DFT results

HSE06+D3 run on WUO6 (R-3, #148) finished: magnetic moment = 0.00 μB/atom
DFT (r2SCAN) run on CoAlSe2 (I-42d) finished: magnetic moment = 0.00 μB/atom
DFT (r2SCAN) run on YPt2Al (Pnma) finished: magnetic moment = 0.00 μB/atom
DFT-PBE run on BaS2O7 (P-1, #2) finished: magnetic moment = 0.00 μB/atom
DFT (r2SCAN) run on RhZn2 (I4/mmm) finished: magnetic moment = 0.00 μB/atom
r2SCAN+rVV10 run on Sc2B2C (R-3m, #166) finished: magnetic moment = 0.00 μB/atom
DFT-PBE run on RhHf (Cmcm, #63) finished: magnetic moment = 0.00 μB/atom
DFT (r2SCAN) run on GaCuGe2N4 (I-4, #82) finished: magnetic moment = 0.00 μB/atom
DFT (r2SCAN) run on Mo2TaN (P4/nmm, #129) finished: magnetic moment = 0.00 μB/atom
r2SCAN+rVV10 run on AuRbCl2 (I4/mcm, #140) finished: magnetic moment = 0.00 μB/atom
DFT-PBEsol run on VSr3N3 (P6_3/m, #176) finished: magnetic moment = 0.00 μB/atom
DFT-PBE run on NiPd2Pt (I4/mmm) finished: magnetic moment = 0.48 μB/atom
DFT (r2SCAN) run on KYCu2P2 (P-3m1) finished: magnetic moment = 0.00 μB/atom
DFT (r2SCAN) run on Bi2O3 (R32, #155) finished: magnetic moment = 0.00 μB/atom
r2SCAN+rVV10 run on Rb6OBr2 (Fm-3m, #225) finished: magnetic moment = 0.00 μB/atom
DFT (r2SCAN) run on RhMnP (P4/nmm, #129) finished: magnetic moment = 1.12 μB/atom [experiment: RhMnP (P-62m): saturation moment per atom 1 μB (4.2 K, magnetization)]